First-principles data

crystal & symmetry & case & method & remark & result & lab value \\
\hline
Ag$_2$TeSe$_2$ & C2/m, #12 & - & r2SCAN+rVV10 & - & ε$_1$ at 633 nm 10; optical dielectric constant (imaginary part, 633 nm) 19 & - \\
Zr$_2$PdGe$_2$ & P4/mbm, #127 & - & r2SCAN & - & ⟨V$_{Bader}$⟩(Zr) 15.0 Å^3; ⟨V$_{Bader}$⟩(Pd) 21.0 Å^3; ⟨V$_{Bader}$⟩(Ge) 19.2 Å^3 & - \\
ZrIr2Li & P4/mmm & - & r2SCAN & doubtful & average v$_F$ 4.930 10⁵ m/s & - \\
MgFe2B6 & Immm & - & r2SCAN & - & magnetic moment per atom 0.00 Bohr magnetons per atom & - \\
chromium disulfide & P$\bar{3}$m1, #164 & - & HSE06 & - & computed E$_g$ 0.00 eV & - \\
WIn$_{15}$Sb$_8$P$_8$ & C2, #5 & - & r2SCAN+rVV10 & - & modulus of elasticity in shear 26 GPa; Young modulus 68 GPa & - \\
K3Sc3US8 & R-3m & - & r2SCAN+rVV10 & - & energy above the ground-state hull 13 meV/atom; E$_{coh}$ 5.06 eV per atom; ρ 3.34 g/cm3; ΔH$_f$ (incl. SOC) -1.994 eV per atom & - \\
Cs3Ca2CdF9 & P-3m1 & - & r2SCAN & - & electric field gradient V$_{zz}$ at Ca 0.00 ×10²¹ V/m²; electric field gradient V$_{zz}$ at Cd 0.00 ×10²¹ V/m² & - \\
CrFe4Pd15 & P4/mmm & - & r2SCAN & - & atomic volume 14.5 Å³/atom & - \\
Sr$_2$CaMgSe$_4$ & P2/m, #10 & hole carriers & r2SCAN+SOC & - & S at carrier concentration 1e+18 cm⁻³ and T = 900 K 650 uV/K; S at carrier concentration 1e+19 cm⁻³ and T = 900 K 452 uV/K; S at carrier concentration 1e+20 cm⁻³ and T = 900 K 261 uV/K; S at carrier concentration 1e+21 cm⁻³ and T = 900 K 106 uV/K & - \\
Sb$_{21}$Si$_{16}$Te$_{56.7}$Se$_{6.3}$ glass & - & - & a learned potential & - & mass density 5.007 g/cm3; number density of atoms 28.080 atoms/nm³; ⟨r⟩ 2.722 & - \\
Mn6AlGe & P4/mmm & - & r2SCAN+DMFT at 600 K with a fixed double counting & - & magnetic-ion character at the poorer band edge in DMFT, set to 0 if gapless or if a wide band determines the gap 0.00 %; mean persistent Mn moment (DMFT) 2.61 μ_B & - \\
CuAuZn$_2$ & P4/mmm, #123 & - & r2SCAN & - & bulk modulus B$_0$ 134 GPa & - \\
La$_2$RhIn$_8$ & P4/mmm, #123 & - & PBEsol & - & formation energy -0.51 eV per atom & - \\
NaBiW2S8 & C2/m & - & HSE06 & - & computed E$_g$ 0.89 eV & - \\
MgTiTa & P4/nmm & - & r2SCAN & - & Ti 3d projected DOS at the Fermi level (states/eV per Ti atom) 1.06; Ta 5d projected DOS at the Fermi level (states/eV per Ta atom) 0.73 & - \\
UAsSe & P4/nmm, #129 & - & r2SCAN & - & plasma energy 3.90 eV; r.m.s. Fermi speed 5.08 ×10⁵ m/s; figure of merit ρ$_{0λ}$ 29.1 ×10⁻¹⁶ Ω m²; ħω_p,min 0.41 eV; ω$_p$,max 4.77 eV; electrical resistivity times electron mean free path (ρ·λ) for transport along the best axis 19.9 ×10⁻¹⁶ Ω m² & - \\
wurtzite GaN & P63mc & As on N's site next to C on Ga's site & HSE06 & As_N–C_Ga(+1) can rearrange into a lower defect; As_N–C_Ga can rearrange into a lower defect; shallow levels aren't counted & most negative stable charge state 1 e & - \\
La$_2$Zr$_2$SiO$_9$ & C2/m, #12 & - & r2SCAN & - & Zr-site bond length averaged over the 6 nearest neighbours 2.088 Å & - \\
Y6As3TeS2 & C2/m & - & MS-PBEl & - & electronic density of states near the Fermi level (within about 0.4 eV) 0.322 states/eV per atom & - \\
C$_2$H$_4$BrN$_3$ & P2$_1$/c, #14 & - & r2SCAN+rVV10 & - & m$_e$* 7.30 m0 & - \\
NaOsO$_3$ & Pnma, #62 & - & r2SCAN & - & cell length a 5.378 Å; unit cell dimension b 7.558 Å; lattice constant c 5.309 Å & a = 5.338, b = 5.383, c = 7.582 Å (orthorhombic perovskite, single crystal, Pbnm setting, single-crystal XRD, on the paper's own axes) \\
In2AlGa2P4As & Cm & -1.2% uniaxial strain along [100] & PBEsol & - & atomic volume 22.5 Å³/atom & - \\
trigonal SrZn$_2$P$_2$ (0001)/cubic ZrO$_2$ (111) junction & - & - & r2SCAN+rVV10 & - & ideal work of separation (W$_{sep}$) 0.57 J/m2; shortest distance across the interface 2.03 Å; interface dipole Δ 0.79 eV & - \\
AgTe$_2$S$_4$ & C2/m, #12 & - & r2SCAN+rVV10 & - & density of states at the Fermi level with spin-orbit coupling 0.05 per eV per atom & - \\
Hf$_3$TaN$_3$ & R3m, #160 & - & SevenNet-0 (machine-learned potential) & - & formation energy -1.34 eV per atom & - \\
CaMg$_9$Zn$_2$ & I4$_1$/amd, #141 & - & r2SCAN & metallic, and in good metals electrons carry most of the heat & ratio of bulk modulus to shear modulus 1.37; speed of sound (longitudinal) 5.78 km/s; transverse speed of sound 3.51 km/s; v$_m$ 3.88 km/s; Debye characteristic temperature 409 K; minimum lattice thermal conductivity κ$_{min}$ 0.89 W/mK & - \\
AgAl$_3$As$_2$Te$_2$ & P$\bar{4}$m2, #115 & absolute temperature 600 K & r2SCAN+rVV10 & - & median phonon mean free path for heat conduction 6.2 nm; κ-weighted median phonon speed 1.7 km/s; median relaxation time τ of the heat carriers 3.6 ps & - \\
La$_2$PdAu & P2$_1$/m, #11 & - & r2SCAN & - & DOS(E$_F$) 0.90 per eV per atom & - \\
LBO (lithium triborate) & - & absolute temperature 300 K & r2SCAN & - & 50% thermal conductivity accumulation frequency at 100 nm grain size 94 cm^-1; 90% thermal conductivity accumulation frequency at 100 nm grain size 405 cm^-1 & - \\
Mg$_4$NiCu$_2$ & R$\bar{3}$m, #166 & - & r2SCAN & - & DOS(E$_F$) 0.40 per eV per atom & - \\
Ba$_2$Lu$_2$O$_5$ & P4/mmm, #123 & +3% biaxial strain parallel to (001) & r2SCAN+D4 & - & lowest optical phonon frequency at Γ (imaginary shown as negative) 13.67 cm^-1; average ε$_∞$ 4.013; long-wavelength index of refraction (isotropic average) 2.003; Δn (n$_e$ − n$_o$) 0.040 & - \\